layered perovskite F4MgRb2 (116) surface, RbF-terminated, with a half layer of F and Mg beneath, from the bulk band edges by DFT (r2SCAN) => surface ionisation energy 7.0 eV
SrSb2O6 in P63/mcm by DFT (r2SCAN) => E above hull 0.0 meV per atom, E_coh 4.74 eV/atom, mass density 5.40 g/cc, heat of formation with spin-orbit effects included -2.068 eV/atom
O4ScVZn in #12 by r2SCAN+U => O 2p electron count per atom (filled states) 5.1, occupied O 2p band centre relative to the VBM -4.16 eV
Cs2F4O2Os in #12, -1.2% [001] uniaxial strain by DFT (PBEsol) => softest optical mode frequency at q = 0 (negative if unstable) 52.48 cm^-1
BeCd2O3 in #36, p-type carriers by HSE06 + SOC => thermoelectric power (TEP) at 600 K with doping of 1e+18 per cubic centimetre 756 uV/K, thermoelectric power (TEP) at 600 K with doping of 1e+19 per cubic centimetre 558 uV/K, thermoelectric power (TEP) at 600 K with doping of 1e+20 per cubic centimetre 361 uV/K, thermoelectric power (TEP) at 600 K with doping of 1e+21 per cubic centimetre 170 uV/K
AuSnInSe3 in Cmcm, (010) surface, 13.9 Å film by DFT (PBEsol) => E_vac − E_CBM 4.2 eV
UO2(O2)·4H2O in #15 by hybrid DFT (HSE06) => calculated E_gap 4.2 eV
HfNb2Se6 in #12 by r2SCAN+rVV10 => E_form -1.1 eV/atom
tetragonal Hf2Si(211)/rhombohedral RbSmS2(0001) interface by r2SCAN+rVV10 => smallest cross-interface atomic separation 3.73 Å, interface dipole 2.20 eV
AsBiLa4Sb2 in #10 by HISS+SOC => near-Fermi-level density of states (DOS, window half-width ≈ 0.2 eV) 0.070 states/eV per atom
chalcopyrite MgGeP2(100)/tetragonal Si3Ge(110) [diamond structure (100)] heterojunction, lattice match 2 by hybrid DFT (HSE06) (remark: not checked against measurements) => valence band step from Si3Ge to MgGeP2 -0.58 eV, conduction band step from Si3Ge to MgGeP2 0.66 eV
Al2BO6Y in #14 by an estimate of Ce³⁺'s light (PBEsol ΔSCF and a learned potential's force constants, scaled to measurement) => estimated Ce³⁺ 5d–4f photoluminescence (PL) energy 3.08 eV
Au3Ga2Y2 in #12 by DFT (r2SCAN) => Y 4d PDOS at EF (states/eV/Y atom) 0.74, Au 5d PDOS at EF (states/eV/Au atom) 0.088, Ga 4s PDOS at EF (states/eV/Ga atom) 0.026, Ga 4p PDOS at EF (states/eV/Ga atom) 0.45
Mn2TiSe3 in Pm by hybrid DFT (HSE06) => calculated direct band gap 0.33 eV
AlAs, Au migration by the interstitial mechanism, zinc-blende, charge -1 by DFT (r2SCAN) => migration energy barrier for 3D percolation 0.79 eV
F6NbV in #2 by r2SCAN+U => elastic constant C24 19.8 GPa, elastic constant C25 -3.1 GPa, elastic constant C26 -4.5 GPa, elastic constant C34 -4.0 GPa, elastic constant C35 -2.7 GPa, elastic constant C36 -1.4 GPa